First-principles data

Calculations on ReOF2 [C2/m] with DFT-r2SCAN (remark: doubtful: it includes the strain energy of another functional's geometry) yield a ΔHf of -1.99 eV atom⁻¹.
With r²SCAN+rVV10, we obtain for Ba2GaBiSb [Pmmn] a ΔHf of -0.93 eV atom⁻¹.
Calculations on MgRuGa [Pmmm] with SOGGA yield a ΔHf of -0.14 eV atom⁻¹.
Calculations on BaAg2Sn2 [C2/m] with DFT-r2SCAN yield a ΔHf of -0.43 eV atom⁻¹.
Calculations on VNb3C2P2 [P3m1] with DFT-PBEsol yield a ΔHf of -0.85 eV atom⁻¹.
Calculations on spinel Fe2GeO4 with DFT (LDA) yield a ΔHf of -1.42 eV atom⁻¹.
With DFT-HSE06, we obtain for GaAlN2 [R3m] (remark: doubtful: it includes the strain energy of another functional's geometry) a ΔHf of -1.06 eV atom⁻¹.
With DFT-r2SCAN, we obtain for YAgGa3 [I-4m2] a ΔHf of -0.48 eV atom⁻¹.
Calculations on VIrRh [P63/mmc] with DFT-PBEsol yield a ΔHf of -0.40 eV atom⁻¹.
Calculations on Ag3Ga3SiSe8 [P-4] with r²SCAN+rVV10 yield a ΔHf of -0.51 eV atom⁻¹.
Calculations on NiIrO4 [Cmmm] with r²SCAN+U yield a ΔHf of -1.00 eV atom⁻¹.
With DFT-r2SCAN, we obtain for YbCuW2O8 [P2/c] a ΔHf of -2.39 eV atom⁻¹.
With r²SCAN+rVV10, we obtain for K2PbHgI4 [C2/m] a ΔHf of -1.06 eV atom⁻¹.
Calculations on YbPdPtPb [P4/mmm] (superlattice, 2/2 stacking) with DFT-r2SCAN (remark: doubtful: two programs disagree under PBEsol) yield a ΔHf of -0.68 eV atom⁻¹.
With DFT-r2SCAN, we obtain for Li2Ag2TiS4 [I-42m] a ΔHf of -1.07 eV atom⁻¹.
With WC, we obtain for AgIn5Se8 [P-42m] a ΔHf of -0.46 eV atom⁻¹.
With SevenNet-0+D3(BJ) (machine-learned potential), we obtain for Rb2AuCl [R-3m] (remark: doubtful: it relaxed to a cell whose proportions differ from the given one's by over 8%) a ΔHf of -1.14 eV atom⁻¹.
Calculations on Sc2AsSe [R-3m] with DFT-r2SCAN yield a ΔHf of -1.76 eV atom⁻¹.
Calculations on monoclinic Cu2GeS3 with r²SCAN+D3(BJ)-ATM yield a ΔHf of -0.47 eV atom⁻¹. Experiment gives Cu2GeS3 (Cc) a formation enthalpy of -214 kJ/mol (by electromotive force measurements).
With r²SCAN+rVV10, we obtain for CdZn2Se3 [Cc] a ΔHf of -0.79 eV atom⁻¹.
With DFT-r2SCAN, we obtain for La2PdCu3Sb4 [P-4m2] a ΔHf of -0.68 eV atom⁻¹.
Calculations on CaNdTe2 [P4/nmm] with r²SCAN+rVV10 yield a ΔHf of -1.81 eV atom⁻¹.
Calculations on TaMnCoGa [F-43m] with DFT-r2SCAN yield a ΔHf of -0.18 eV atom⁻¹.
With MACE-MPA-0 (machine-learned potential), we obtain for Fe2Pd8Ru [C2/m] a ΔHf of 0.01 eV atom⁻¹.
Calculations on CaScCuS3 [Cmcm] with BEEF-vdW yield a ΔHf of -1.65 eV atom⁻¹.
Calculations on Sr4TlSb3O [I4/mcm] with r²SCAN+rVV10 yield a ΔHf of -1.45 eV atom⁻¹.
With r²SCAN+rVV10, we obtain for BaFeP [P4/nmm] a ΔHf of -0.74 eV atom⁻¹.
Calculations on Ti3Ta3Al2C4 [P3m1] with DFT (LDA) (remark: doubtful: it includes the strain energy of another functional's geometry) yield a ΔHf of -0.80 eV atom⁻¹.
Calculations on ZnMoO4 [C2/c] with MS0 (remark: doubtful: it includes the strain energy of another functional's geometry) yield a ΔHf of -1.83 eV atom⁻¹. In experiments on ZnMoO4 (P-1), the formation enthalpy is -1139.7 kJ/mol.
With DFT-r2SCAN, we obtain for a random alloy of RuAl0.733Ga0.267 [Pm-3m] a ΔHf of -0.61 eV atom⁻¹.
With r²SCAN+rVV10, we obtain for WRh3As5 [C2/m] a ΔHf of -0.41 eV atom⁻¹.
Calculations on K3YSi2O7 [P63/mmc] with DFT-r2SCAN yield a ΔHf of -2.94 eV atom⁻¹.